Simulation summary

Q: What does r2SCAN+U give for BaMgScF7 in P21/c?
A: The density is 4.17 g/cm³ and the energy above competing phases is 18 meV/atom.

Q: What does DFT (r2SCAN) give for monoclinic potassium strontium fluoride (K$_3$SrF$_7$) in Cm?
A: The mean electron effective mass is 27.00 electron masses.

Q: What does r2SCAN+rVV10 give for trigonal palladium telluride (Pd$_2$Te$_3$) in P$\bar{3}$m1?
A: The theoretical band gap is 0.00 eV.

Task: estimate the ensemble Monte Carlo (on r2SCAN's valleys corrected by HSE06) result for tetragonal Zn$_2$SiTe$_4$ in I$\bar{4}$2m.
Answer: drift velocity of electrons at 100 kV/cm 0.50 10⁷ cm/s

Q: What does DFT (r2SCAN) give for tetragonal manganese cobalt indium nitride (Mn$_2$CoInN) in P4/mmm?
A: The formation energy is -0.20 eV per atom.

Task: estimate the r2SCAN+U+rVV10 result for orthorhombic Rb$_2$CuICl$_3$ in Aea2.
Answer: energy above hull 24 meV/atom, density 3.62 g/cm³ and formation energy with spin-orbit coupling -1.483 eV/atom

Q: What does r2SCAN+rVV10 give for trigonal Te in P3121 (at 600 K)?
A: The lattice thermal conductivity is 0.79 W/(m K), the isotopically pure lattice thermal conductivity is 0.79 W/(m K), the lattice thermal conductivity in 100 nm grains is 0.66 W/(m K), the lattice thermal diffusivity is 0.65 mm²/s, the isochoric heat capacity is 1.20 MJ/(m³ K) and the heat capacity weighted anharmonic linewidth percent of frequency is 5.2.

Q: What does DFT (r2SCAN) give for monoclinic Ba$_2$Lu(BO$_3$)$_2$Cl in P2$_1$/m?
A: The electron density of states mass is 1.4 m_e, the effective density of conduction states at 300 K is 4.2e+19 per cm³, the distance to the next conduction band is 0.01 eV, the hole mass is 3.8 m_e, the hole density of states mass is 4.9 m_e and the effective density of valence states at 300 K is 2.7e+20 per cm³.

Q: What does DFT (r2SCAN) give for BaAu6Sn4 in P-6 (remark: elastically unstable)?
A: The density is 11.3 g/cm³.

Task: estimate the DFT (r2SCAN) result for O$_{\mathrm{i}}$ in a-HfSiO$_4$ (avg. over sites) (remark: the same calculation in HSE06 failed its lab check; a learned potential made the glass).
Answer: transition level above valence band (+1/0) 0.26 eV, transition level above valence band (0/-1) 1.28 eV, transition level above valence band (-1/-2) 1.28 eV and transition level above valence band (0/-2) 1.28 eV

Q: What does rMS-RPBEl give for tetragonal vanadium digermanide in I4/mmm?
A: The density of states within about 0.2 eV of the Fermi level is 0.424 states/eV per atom and the mean Fermi velocity is 4.970 10⁵ m/s.

Task: estimate the DFT (r2SCAN) result for Zr6O11 in Pmm2.
Answer: vibrational free energy (50 K) 66 meV/atom, vibrational free energy (100 K) 64 meV/atom, vibrational free energy (200 K) 55 meV/atom, vibrational free energy (298 K) 38 meV/atom, vibrational free energy (600 K) -49 meV/atom and vibrational free energy (1000 K) -220 meV/atom

Task: estimate the hybrid DFT (HSE06) result for In$_{\mathrm{Ti}}$ in γ-CuTi-type TiAg (1 in every 16 substituted).
Answer: substitution energy 0.32 eV

Q: What does hybrid DFT (HSE06) give for tetragonal Ag$_{16}$Al$_7$SbB$_8$O$_{32}$ in I$\bar{4}$?
A: The net magnetic moment is 0.00 μB per atom.

Q: What does hybrid DFT (HSE06) give for beta-CuCNS in P6$_3$mc (-1.5% axial strain in the [11$\bar{2}$0] direction)?
A: The lattice constant a is 3.899 Å, the lattice constant c is 10.95 Å, the density is 2.835 g/cm³, the mean distance to the nearest neighbour is 1.476 Å, the shortest distance from C to its first shell of neighbours is 1.161 Å and the longest distance from C to its first shell of neighbours is 1.161 Å.
Measurements on unstrained CuCNS (β, 2H, P63mc) find a = 3.856, c = 10.97 Å (single crystal, X-ray diffraction). Measurements on unstrained CuCNS (phase not stated) find a density of 2.85 g/cm³ (described as amorphous powder).

Task: estimate the DFT (PBEsol) result for triclinic CsGeS$_3$ in P$\bar{1}$.
Answer: hole mass (harmonic mean over directions) 2.032 m_e

Q: What does r2SCAN+rVV10 give for Ba2CdZnSb2F2 in P-4m2?
A: The theoretical band gap is 0.13 eV.

Task: estimate the DFT (r2SCAN) result for tetragonal Er$_5$Pd$_2$Cu$_2$ intermetallic in I4/mmm (remark: 4f moments left out; the magnetic order is undecided).
Answer: net magnetic moment 0.14 μB per atom

Q: What does r2SCAN with HSE06 band edges give for Ge$_{\mathrm{Cu}}$ in rhombohedral CuGePS in R3m (remark: further charges may be stable)?
A: The transition level above valence band (+3/+2) is 0.02 eV, the transition level below conduction band (+3/+2) is 0.62 eV, the transition level above valence band (+2/+1) is 0.06 eV, the transition level below conduction band (+2/+1) is 0.58 eV, the transition level above valence band (+1/0) is 0.62 eV and the transition level below conduction band (+1/0) is 0.03 eV.

Task: estimate the DD-r2SCANH result for LaVO4 in P21/c.
Answer: theoretical widest gap near the Fermi level 6.261 eV and theoretical gap between filled and empty levels 6.261 eV
When it is measured, the band gap is 3.5 eV (monoclinic monazite, powder).

Task: estimate the DFT (r2SCAN) result for tetragonal lanthanum silver silicide (La$_4$Ag$_3$Si) in P4/mmm.
Answer: states at the Fermi level 0.76 per eV per atom

Task: estimate the DFT (r2SCAN) result for tetragonal calcium iridium zinc silicide (CaIr$_2$ZnSi) in P4/nmm.
Answer: states at Fermi level with spin-orbit coupling 0.25 per eV per atom and cohesive energy with spin-orbit coupling 4.96 eV/atom

Task: estimate the DFT (r2SCAN) result for YPaN2Se in I4mm.
Answer: electron density of states mass 1.7 m_e, effective density of conduction states at 300 K 5.5e+19 per cm³, distance to the next conduction band 0.17 eV, hole mass 0.71 m_e, hole density of states mass 1.8 m_e and effective density of valence states at 300 K 6.2e+19 per cm³

Q: What does r2SCAN+rVV10 give for a (101) slab of tetragonal yttrium silver telluride (YAgTe$_2$) in P$\bar{4}$2$_1$m (terminated by Te over AgTe)?
A: The outer atoms move out from slab middle (Te) is 0.05 Å.

Task: estimate the r2SCAN+rVV10 result for C8H7KO2S in P21/c.
Answer: energy above hull 198 meV/atom, cohesive energy 4.93 eV/atom and density 1.63 g/cm³

Task: estimate the r2SCAN+rVV10 result for trigonal cesium calcium mercury bromide (Cs$_3$CaHg$_2$Br$_9$) in P$\bar{3}$m1.
Answer: energy above hull 20 meV/atom, cohesive energy 2.81 eV/atom, density 4.95 g/cm³ and formation energy with spin-orbit coupling -1.516 eV/atom

Q: What does DFT-LDA give for C7H5IO2 in P21 (at 3 GPa) (remark: doubtful)?
A: The mean electron effective mass is 2.05 electron masses.

Task: estimate the revPBE result for 2H-molybdenum diselenide in P6$_3$/mmc (remark: it relaxed far from the starting structure).
Answer: electronic permittivity 8.56
Measurements on it find an electronic permittivity of 17.1 (2H, in the basal plane, infrared reflectivity).

Task: estimate the HSE06+D3(BJ) result for SnMoS4 in Amm2.
Answer: volume 19.7 Å³ per atom

Task: estimate the DFT (r2SCAN) result for the 99Ru Mössbauer spectrum of tetragonal SrMgRuGa$_2$ intermetallic in P4/mmm.
Answer: isomer shift against Ru metal (Ru) -0.21 mm/s, quadrupole coupling (Ru) 0.26 mm/s, field gradient Vzz (Ru) 3.37 ×10²¹ V/m² and field gradient's asymmetry (Ru) 0.00

Task: estimate the r2SCAN+rVV10 result for monoclinic cesium protactinium plutonium sulfide (Cs$_2$PaPuS$_4$) in P2/m.
Answer: magnetisation 0.35 T and spin polarisation at Fermi level 96 %

Task: estimate the r2SCAN+rVV10 result for tetragonal Ag$_2$CdGeTe$_4$ in I$\bar{4}$2m.
Answer: states at Fermi level with spin-orbit coupling 0.007 per eV per atom